Computed values

## BeCN2 in I-42d, at 3 GPa
r²SCAN results
change in volume: -3.184 %

## Cs₄AgNi₂AuO₈ in Cm
r2SCAN+U results
remark: the magnetic order is undecided
net moment: 0.1 μB/atom

## La₈Ag₇AuO₁₆ in P-1, (120) surface
r²SCAN results
surface energy: 0.6 J/m2

## quadruple perovskite YCu₃Fe₄O₁₂ in Im-3
r2SCAN+U results
electrons per atom (filled shells, O 2p): 5.1
band centre from the valence band top (filled shells, O 2p): -3.13 eV

## calcium magnesium pyrophosphate in P-1, point defect Al_Mg
r2SCAN with HSE06 band edges results
remark: further charges may be stable
unpaired electrons (charge +1): 0.00
unpaired electrons (charge 0): 1

## Sc₂MgC in R-3m, (0001) surface
r²SCAN results
surface energy: 1.0 J/m2

## indium selenide bromide in P3m1
r2SCAN+D3(BJ) results
density: 5.347 g/cm³
mean distance to the nearest neighbour: 2.727 Å
lattice constant a: 3.947 Å
lattice constant c: 6.300 Å
mean distance from the In site to its 6 nearest neighbours: 2.773 Å
experiment: InSeBr (CdCl2 type, R-3m): density = 5.11 g/cm³ (experimental density, not X-ray)

## CuGaSnS4 in I-4
r2SCAN with spin–orbit coupling results
valence spin splitting: 0.00 meV
valence spin splitting coefficient α: 0.07 eV Å
conduction spin splitting: 0.00 meV
conduction spin splitting coefficient α: 0.07 eV Å

## Na4Cu2NiF10 in P21
r²SCAN results
largest atomic moment: 1.68 μB
magnetisation: 0.00 T

## HfTiSe₄ in P2/m, point defect Sb_Ti, substituted fraction x = 1/4
r2SCAN+D3(BJ) results
substitution energy: 3.6 eV

## Ca₂Pd₃CuAl₄ in P-4m2
r²SCAN results
states at the Fermi level: 0.46 per eV per atom

## CuBS₂ in I-42d, point defect Cl_S, at the chemical potential limit most favorable to the defect
r2SCAN with HSE06 band edges results
formation energy with Fermi level at valence band top (charge +1): 0.59 eV
formation energy with Fermi level at valence band top (charge -1): 5.02 eV

## CrTiF₆ in P-1
r2SCAN+U results
mean Bader charge (Cr): 2.10 e
mean Bader charge (Ti): 2.26 e
mean Bader charge (F): -0.73 e

## C15 ZrCo₂, under uniaxial strain of -0.8% in the [001] direction
EAM (force field) results
volume: 14 Å³/atom
experiment: unstrained ZrCo2 (Fd-3m): volume = 13.89 Å³/atom (diffraction)

## Fe₂VS₄ in P-1
r²SCAN results
field gradient Vzz (Fe): -4.97 ×10²¹ V/m²
field gradient's asymmetry (Fe): 0.90
field gradient Vzz (V): -2.98 ×10²¹ V/m²
field gradient's asymmetry (V): 0.77
quadrupole coupling size (V): 3.75 MHz
highest NQR line (V): 0.752 MHz

## Rb₆Au₂H₃Br in C2/m
r2SCAN+rVV10 results
mean electron mass: 0.66 m_e

## Mg₄SeTe₃ in R3m, -0.8% (0001) biaxial strain
GGA-PBEsol results
lowest optical phonon at the zone centre (negative if imaginary): 28.16 cm⁻¹
mean electronic relative permittivity: 5.470
long-wavelength refractive index (mean over directions): 2.339
birefringence (extraordinary less ordinary index): 0.003

## ZrFeP in P-62m
r²SCAN results
net moment: 0.0 μB/atom

## Ca3Ga2Si3O12 in Ia-3d
r2SCAN+rVV10 results
bulk modulus: 168 GPa

## BaCdPF in P4/nmm, holes
r2SCAN with spin–orbit coupling results
Seebeck coefficient at 600 K (doping 1e+18 per cm³): 668 μV/K
Seebeck coefficient at 600 K (doping 1e+19 per cm³): 470 μV/K
Seebeck coefficient at 600 K (doping 1e+20 per cm³): 273 μV/K
Seebeck coefficient at 600 K (doping 1e+21 per cm³): 85 μV/K

## A15 Ti₃Ir
revPBE results
lattice constant a: 5.043 Å
experiment: a = 5 Å (A15)

## V₂S₉ in C2/c
r2SCAN+rVV10 results
energy above hull: 25 meV/atom
cohesive energy: 3.99 eV/atom
density: 2.80 g/cm³

## BaHg2F8 in C2
r2SCAN shifted to the HSE06 gap results
computed onset above band gap: 0.08 eV
onset of direct absorption at 10 per μm: 2.33 eV
direct absorption at 589 nm: 0.00 per μm
efficiency of an ideal solar cell 0.5 μm thick by direct absorption: 6.5 %

## Pt₃IrTe₈ in C2/m
r2SCAN+rVV10 results
reflectance (450 nm): 58 %
reflectance (550 nm): 58 %
reflectance (633 nm): 57 %
reflectance (650 nm): 57 %